Calculated properties

With SCAN, we obtain for Cd$_{2}$SiO$_{4}$ (Fddd) an isotropic shear modulus of 46.0 GPa, an isotropic Young's modulus of 124 GPa, an isotropic Poisson's ratio of 0.342, an elastic constant C11 of 199 GPa, an elastic constant C12 of 70.2 GPa and an elastic constant C13 of 140 GPa. Calculations on L12 FeNi3 (Pm-3m) with revPBE+D3 yield an isotropic shear modulus of 112 GPa, an isotropic Young's modulus of 287 GPa, an isotropic Poisson's ratio of 0.279, an elastic constant C11 of 308 GPa, an elastic constant C12 of 171 GPa and an elastic constant C13 of 171 GPa. As measured, it has a C11 of 246 GPa (298 K) and a C12 of 148 GPa (298 K). With rVV10, we obtain for rutile TiO$_{2}$ an isotropic shear modulus of 106 GPa, an isotropic Young's modulus of 272 GPa, an isotropic Poisson's ratio of 0.286, an elastic constant C11 of 260 GPa, an elastic constant C12 of 184 GPa and an elastic constant C13 of 148 GPa. In experiments on it, the shear modulus is 111.5 GPa (rutile, polycrystal, 298 K), the Young's modulus is 290 GPa (rutile), the Poisson's ratio is 0.29 (rutile), the C11 is 266 GPa (rutile, single crystal), the C12 is 175 GPa (single crystal, 300 K) and the C13 is 147 GPa (rutile, single crystal). Calculations on hexagonal close-packed Ru with rVV10 yield an isotropic shear modulus of 186 GPa, an isotropic Young's modulus of 461 GPa, an isotropic Poisson's ratio of 0.241, an elastic constant C11 of 539 GPa, an elastic constant C12 of 173 GPa and an elastic constant C13 of 160 GPa. In experiments on it, the shear modulus is 170 GPa (296 K), the Young's modulus is 414 GPa (static), the Poisson's ratio is 0.251 (hcp), the C11 is 576.3 GPa (hexagonal, single crystal, 293 K, ultrasonic), the C12 is 188 GPa and the C13 is 168 GPa. Calculations on cobalt fluoride (CoF$_{2}$) (P4$_{2}$/mnm) with rev-vdW-DF2 yield an isotropic shear modulus of 33.0 GPa, an isotropic Young's modulus of 89.9 GPa, an isotropic Poisson's ratio of 0.363, an elastic constant C11 of 124 GPa, an elastic constant C12 of 104 GPa and an elastic constant C13 of 88.7 GPa. In the lab, it shows a shear modulus of 37.71 GPa (rutile, 298 K, Hill average from single-crystal elastic constants, ultrasonic pulse) and a Poisson's ratio of 0.347 (rutile, 298 K, Hill average from single-crystal elastic constants, ultrasonic pulse). With vdW-DF2, we obtain for MgAgAs-type ErPdSb an isotropic shear modulus of 31.8 GPa, an isotropic Young's modulus of 83.4 GPa, an isotropic Poisson's ratio of 0.311, an elastic constant C11 of 107 GPa, an elastic constant C12 of 56.7 GPa and an elastic constant C13 of 56.7 GPa. As measured, it has a Young's modulus of 123 GPa (half-Heusler, polycrystal, spark plasma sintered, PEM). Calculations on monoclinic ZrO$_{2}$ with BEEF-vdW yield an isotropic shear modulus of 82.5 GPa, an isotropic Young's modulus of 215 GPa, an isotropic Poisson's ratio of 0.301, an elastic constant C11 of 306 GPa, an elastic constant C12 of 152 GPa and an elastic constant C13 of 90.1 GPa. In experiments on ZrO2 (P21/c), the shear modulus is 97 GPa (monoclinic, polycrystal, extrapolated to zero porosity), the Young's modulus is 250 GPa (monoclinic) and the Poisson's ratio is 0.3 (monoclinic, ceramic). With r2SCAN, we obtain for rock-salt EuSe an isotropic shear modulus of 34.4 GPa, an isotropic Young's modulus of 83.1 GPa, an isotropic Poisson's ratio of 0.209, an elastic constant C11 of 123 GPa, an elastic constant C12 of 9.9 GPa and an elastic constant C13 of 9.9 GPa. When EuSe (Fm-3m) is measured, the C11 is 116 GPa (cubic, 77 K) and the C12 is 12 GPa (cubic, 77 K). Calculations on Be (P6$_{3}$/mmc) with vdW-DF-cx yield an isotropic shear modulus of 154 GPa, an isotropic Young's modulus of 320 GPa, an isotropic Poisson's ratio of 0.0373, an elastic constant C11 of 300 GPa, an elastic constant C12 of 20.4 GPa and an elastic constant C13 of 9.1 GPa. As measured, Be (P63/mmc) has a shear modulus of 140 GPa (polycrystal, extruded structural-grade beryllium), a Young's modulus of 290 GPa (293 K), a Poisson's ratio of 0.08 (I-70-A optical grade), a C11 of 292.3 GPa (single crystal, 298 K, adiabatic), a C12 of 27.7 GPa (hexagonal, single crystal, 150 K) and a C13 of 14 GPa (hcp, single crystal, 298 K). Calculations on chalcopyrite CdGeAs$_{2}$ (I$\bar{4}$2d) with r2SCAN0 yield an isotropic shear modulus of 35.1 GPa, an isotropic Young's modulus of 89.9 GPa, an isotropic Poisson's ratio of 0.279, an elastic constant C11 of 103 GPa, an elastic constant C12 of 50.2 GPa and an elastic constant C13 of 53.3 GPa. When it is measured, the shear modulus is 29.5 GPa, the Young's modulus is 74 GPa, the Poisson's ratio is 0.32, the C11 is 98 GPa (single crystal), the C12 is 59.6 GPa (tetragonal, single crystal, 298 K) and the C13 is 59.7 GPa (tetragonal, single crystal, 298 K). With optB86b-vdW, we obtain for orthorhombic CaZrO$_{3}$ (Pnma) an isotropic shear modulus of 89.6 GPa, an isotropic Young's modulus of 226 GPa, an isotropic Poisson's ratio of 0.261, an elastic constant C11 of 301 GPa, an elastic constant C12 of 88.2 GPa and an elastic constant C13 of 116 GPa. In the lab, CaZrO3 (Pnma) shows a Young's modulus of 180 GPa (ceramic). With RPBE, we obtain for zinc-blende InAs an isotropic shear modulus of 24.5 GPa, an isotropic Young's modulus of 61.9 GPa, an isotropic Poisson's ratio of 0.263, an elastic constant C11 of 65.4 GPa, an elastic constant C12 of 32.6 GPa and an elastic constant C13 of 32.6 GPa. In the lab, it shows a shear modulus of 30.5 GPa (isotropic average), a Young's modulus of 74 GPa, a Poisson's ratio of 0.282 (isotropic average of measured elastic constants), a C11 of 83.29 GPa (single crystal, 293 K) and a C12 of 45.26 GPa (zinc blende, 300 K).